DFT results

orthorhombic Ba4Ir2Pt2C3N (space group Fmmm)
functional: SG4
volume: 21.0 Å³/atom

rhombohedral Ag4Sn3Se8 (space group R-3m), -2.4% biaxial strain in the (11-20) plane
functional: DFT (PBEsol)
volume: 23.8 Å³/atom

Cu2PtRuO5 (space group P2/m)
functional: DFT (r2SCAN)
volume: 11.3 Å³/atom

orthorhombic CuMnVO4 (space group Cmcm)
functional: r2SCAN+U
volume: 11.6 Å³/atom
lab value: volume = 11.67 Å³/atom (293 K, diffraction)

monoclinic Hf2V2O9 (space group C2/m)
functional: r2SCAN+U
volume: 14.4 Å³/atom

orthorhombic RhSn2 (space group Cmce)
functional: DFT (r2SCAN)
volume: 20.5 Å³/atom
lab value: RhSn2 (I4/mcm): volume = 19.37 Å³/atom (diffraction)

YMgPd6 (space group P4/mmm)
functional: DFT (r2SCAN)
volume: 16.2 Å³/atom

tetragonal Ta4Ir5Bi5 (space group I-4)
functional: MACE-MPA-0+D3(BJ) (machine-learned potential)
volume: 22.1 Å³/atom